First-principles data

- lithium fluoride, +2% strain applied along the [001] axis: DFT-PBEsol calculated density 2.659 g/cm^3, mean nearest-neighbour (NN) spacing 1.992 angstrom, shortest bond length from F to its first coordination sphere 1.992 angstrom, maximum first-shell F–neighbour separation r_max 2.042 angstrom, mean lateral strain ε_lat -0.484 % [lab value: unstrained LiF (Fm-3m): density = 2.635 g/cm³ (298 K)]
- Rb2KAu3As2 (R-3m), temperature: 600, bands: hse06, doping: 20: Boltzmann transport at a constant relaxation time (r2SCAN's bands fitted to HSE06's, with spin-orbit coupling) Seebeck coefficient at 600 K and a hole concentration of 10²⁰ cm⁻³ in the constant relaxation time approximation 312 μV/K, hole conductivity effective mass m*c (p = 10²⁰ cm⁻³, T = 600 K) 1.08 m₀, p-type Fermi surface complexity factor Nv*K* at 10²⁰ cm⁻³ and 600 K 3.8, maximum p-type power factor at 600 K (τ = 10 fs) 38.2 μW/(cm K²), p-type PF_max (best axis, 600 K, τ = 10 fs) 46.8 μW/(cm K²), p-type PF_best/PF_worst at 600 K and the optimal doping for the best axis 1.4
- CNTiV (No. 156): WC cell volume per atom 9 A^3/atom
- NbO6ScSn2 (No. 160): DFT-PBEsol cell volume per atom 14 A^3/atom
- BHTi (No. 194): DFT-r2SCAN calculated density 4.23 g/cm^3, decomposition energy (negative if stable) 18 meV/atom, atomisation energy per atom 5.22 eV/atom, D(EF) 0.17 per eV per atom
- C2VZr (No. 123): DFT-PBEsol calculated density 6.365 g/cm^3, mean nearest-neighbour (NN) spacing 2.190 angstrom, length of lattice vector a 3.146 angstrom, cell length c 4.380 angstrom, ⟨dNN⟩ (V site, 6-fold coordination) 2.213 angstrom
- IrLaP(1 1 2) surface (No. 109): DFT-PBE surface energy per unit area 0.9 J m⁻²
- AlN2Sc (No. 160): DFT-PBEsol (remark: without LO-TO splitting) maximum zone-center phonon frequency (no LO-TO splitting) 686 cm⁻¹
- Ca2InPt (No. 225): DFT-r2SCAN hyperbolic bandwidth 0.00 eV, C*ab 19, perceptual lightness L* 76, CIE a* 9, b* component in CIE L*a*b* color space 16, smallest principal plasma frequency ħω_p 6.90 eV
- LiBaLuO3 (Cmcm): r2SCAN+rVV10 net magnetic moment μ 0.0 μB per atom
- A15 Zr3Sn (Pm-3n): DFT-PBEsol cell volume per atom 22 A^3/atom [lab value: volume = 22.31 Å³/atom (diffraction)]
- AlBa2Pd2 (No. 43): DFT-r2SCAN net magnetic moment μ 0.0 μB per atom
- AuRbS (No. 63), gap: HSE06, wavelength: 589, thickness: 500: an independent-particle absorption spectrum (r2SCAN, shifted to HSE06's gap) Abbe number Vd 14.2
- NaZnAs (P4/nmm), -1.5% biaxial strain in the (001) plane: DFT-PBEsol lowest zone-center optical phonon frequency (negative if imaginary) 68.05 cm⁻¹, lattice thermal conductivity (κxx + κyy + κzz)/3 at 300 K 2.823 W m⁻¹ K⁻¹, 300 K lattice thermal conductivity (LTC) transverse to the c axis 3.411 W m⁻¹ K⁻¹, κL along the c axis at 300 K 1.646 W m⁻¹ K⁻¹, directionally averaged lattice thermal conductivity at 300 K without isotope scattering 2.837 W m⁻¹ K⁻¹
- Co4InY (No. 216), double counting: fixed, kelvin: 600: PBEsol+DMFT at 600 K with a fixed double counting magnetic-ion character at the poorer band edge in DMFT, set to 0 if gapless or if a wide band determines the gap 0.0 %
- Bi2Mg2Sr (No. 164): DFT-PBEsol lowest zone-center optical phonon frequency (negative if imaginary) 55.13 cm⁻¹, lattice thermal conductivity (κxx + κyy + κzz)/3 at 300 K 4.245 W m⁻¹ K⁻¹, 300 K lattice thermal conductivity (LTC) transverse to the c axis 4.218 W m⁻¹ K⁻¹, κL along the c axis at 300 K 4.299 W m⁻¹ K⁻¹, directionally averaged lattice thermal conductivity at 300 K without isotope scattering 4.272 W m⁻¹ K⁻¹